First-principles data

crystal; space group; case; functional; result; measured
cubic perovskite CsCdF3; Pm-3m; -; r2SCAN, harmonic, at constant volume; harmonic heat capacity at 298 K by r2SCAN 115.5 J/(mol K); -
hexagonal niobium diboride (NbB2); -; -; GGA-PBEsol; "mean linear thermal expansion coefficient at 300 K 5.615 10⁻⁶/K; mean Grüneisen parameter at 300 K 1.706; heat capacity at constant pressure at 300 K 49.44 J/(mol K); entropy at 298.15 K 39.15 J/(mol K)"; linear thermal expansion coefficient 8 10⁻⁶/K (300 to 1300 K), heat capacity 48 J/(mol K) (hexagonal), standard entropy 38.1 J/(mol K) (298.15 K, low-temperature heat capacity)
SnInSc6C2; Fm-3m, cubic; -; PET-OMAD-S (machine-learned potential); "mean linear thermal expansion coefficient at 300 K 7.642 10⁻⁶/K; mean Grüneisen parameter at 300 K 1.178; heat capacity at constant pressure at 300 K 217.5 J/(mol K); entropy at 298.15 K 255.4 J/(mol K)"; -
orthorhombic barium chloride (BaCl2); -; -; GGA-PBEsol; "lowest optical phonon at the zone centre (negative if imaginary) 33.00 cm⁻¹; mean linear thermal expansion coefficient at 300 K 26.71 10⁻⁶/K; mean Grüneisen parameter at 300 K 1.882; heat capacity at constant pressure at 300 K 75.69 J/(mol K); entropy at 298.15 K 124.80 J/(mol K)"; heat capacity 75.14 J/(mol K), standard entropy 30 cal/(mol K) (298 K)
RuBaSb3; I4mm, tetragonal; element: Sb; a learned potential, harmonic, on a structure that the potential relaxed and DFT didn't; "ratio of the lowest phonon gap's upper edge to its lower (1 if there is no gap) by a learned potential 1; zero-point energy by a learned potential 22.7 meV per atom; vibrational entropy at 298 K by a learned potential 204.5 J/(mol K); mean frequency of Sb's vibrations by a learned potential 119 cm⁻¹; root-mean-square displacement of Sb along one axis at 298 K by a learned potential 0.087 Å"; -
PrSbTe; P4/nmm, tetragonal; -; r2SCAN+rVV10, quasi-harmonic to first order, at constant pressure, with the electrons' part, if any; heat capacity at constant pressure at 300 K by r2SCAN 75.0 J/(mol K); -
InTl3Cl6; R-3, rhombohedral; -; PBEsol, harmonic, at constant volume; harmonic heat capacity at 298 K by PBEsol 242 J/(mol K); -
scheelite-type scandium vanadate (ScVO4); I4_1/a, tetragonal; -; r2SCAN, harmonic, at constant volume; harmonic heat capacity at 298 K by r2SCAN 108.6 J/(mol K); -
calcium iodide (CaI2); Pnnm, orthorhombic; -; PET-OMAD-S (machine-learned potential); "lowest optical phonon at the zone centre (negative if imaginary) 29.69 cm⁻¹; mean linear thermal expansion coefficient at 300 K 21.21 10⁻⁶/K; mean Grüneisen parameter at 300 K 1.098; heat capacity at constant pressure at 300 K 74.73 J/(mol K); entropy at 298.15 K 155.40 J/(mol K)"; CaI2 (P-3m1): heat capacity 18.4 cal/(mol K) (298.15 K), standard entropy 143 J/(mol K) (298 K)
Rh2LaSi2; I4/mmm, tetragonal; -; GGA-PBEsol; "lowest optical phonon at the zone centre (negative if imaginary) 125.4 cm⁻¹; mean linear thermal expansion coefficient at 300 K 8.248 10⁻⁶/K; mean Grüneisen parameter at 300 K 1.583; heat capacity at constant pressure at 300 K 115.65 J/(mol K); entropy at 298.15 K 142.75 J/(mol K)"; -
K2NiP2; Cmcm; -; a learned potential, harmonic, on a structure that the potential relaxed and DFT didn't; "ratio of the lowest phonon gap's upper edge to its lower (1 if there is no gap) by a learned potential 1.29; zero-point energy by a learned potential 33.7 meV per atom; vibrational entropy at 298 K by a learned potential 169.5 J/(mol K)"; -
RaHBr; P4/nmm, tetragonal; -; PBEsol, harmonic, at constant volume; harmonic heat capacity at 298 K by PBEsol 58.5 J/(mol K); -
InNaS2; R-3m, rhombohedral; -; r2SCAN, quasi-harmonic to first order, at constant pressure; heat capacity at constant pressure at 300 K by r2SCAN 95.6 J/(mol K); -
calcite-type scandium borate (ScBO3); -; -; PET-OMAD-S (machine-learned potential); "lowest optical phonon at the zone centre (negative if imaginary) 185.6 cm⁻¹; mean linear thermal expansion coefficient at 300 K 5.963 10⁻⁶/K; mean Grüneisen parameter at 300 K 1.072; heat capacity at constant pressure at 300 K 80.70 J/(mol K); entropy at 298.15 K 70.65 J/(mol K)"; linear thermal expansion coefficient 9.72 10⁻⁶/K (calcite type, along c, 298 K)
α-Ta2C; P-3m1; -; GGA-PBEsol; entropy at 298.15 K 71.91 J/(mol K); standard entropy 20.7 cal/(mol K) (298 K)
SnAuCaLi; F-43m, cubic; -; PBEsol, harmonic; "ratio of the lowest phonon gap's upper edge to its lower (1 if there is no gap) by PBEsol 1.27; zero-point energy by PBEsol 29.3 meV per atom; vibrational entropy at 298 K by PBEsol 151.6 J/(mol K); harmonic heat capacity at 298 K by PBEsol 93.6 J/(mol K)"; -